Simulation summary

- baddeleyite-type NbON [P21/c]: G0W0 with the Wannier-Mott model (from r2SCAN) lowest G₀W₀-BSE excitation energy at Q = 0 2.57 eV
- ZnHgS2 [P-4m2, #115], cell parameters taken from CdHgS2: PBEsol+D3(BJ) harmonic average of the effective mass of holes over crystal directions 0.122 m_0
- Pd2ZnAl [P4/mmm, #123]: r2SCAN meta-GGA plasma energy ħω_p (r2SCAN) 7.81 eV, 300 K resistivity of 8-nm-wide square nanowires calculated with the r²SCAN functional 19.2 μΩ·cm, r2SCAN electron-phonon resistivity at 77 K in the Ziman approximation 1.82 μΩ·cm, phonon-limited temperature coefficient of resistivity α (r2SCAN, 300 K) 0.35 % per K, r2SCAN Drude scattering time τ at 300 K 8.7 fs, electrical resistivity anisotropy ratio (max/min) 1.05
- CsTiVF6 [Imma]: r2SCAN meta-GGA crystallographic density D_x 3.91 g cm⁻³, energy above the convex hull of competing phases -12 meV per atom, cohesive energy 5.08 eV/atom
- BN [P-6m2, #187], under 1.5 GPa pressure: rev-vdW-DF2 average volume per atom 8.6 Å3/atom [expt.: BN (F-43m) at ambient pressure: volume 5.91 Å³/atom (diffraction)]
- WGeTi [I4mm]: SevenNet-l3i5 (machine-learned potential) (remark: without LO-TO splitting) highest-frequency Γ mode without LO–TO splitting 251 cm-1
- magnesite (MgCO3) [R-3c, #167], +1% (0001) biaxial strain: PBE+D3 average volume per atom 9.6 Å3/atom [expt.: unstrained MgCO3 (R-3c): volume 9.29 Å³/atom (diffraction)]
- CrPt3Zn2 [P4/mmm, #123]: DFT (PBE) average volume per atom 14.5 Å3/atom
- rock-salt TiC [Fm-3m, #225]: DFT (PBE) DOS near E_F (about ±0.4 eV) 0.162 states/eV per atom
- TiTaCu2 [Pmmm, #47]: r2SCAN meta-GGA (remark: without LO-TO splitting) highest-frequency Γ mode without LO–TO splitting 280 cm-1
- LaYAl2O6 [I-42m], +1% uniaxial strain along [001]: rSCAN computed electronic band gap 4.12 eV
- MgCdSe2 [P3m1, #156]: DFT (PBEsol) harmonic average of the effective mass of holes over crystal directions 0.344 m_0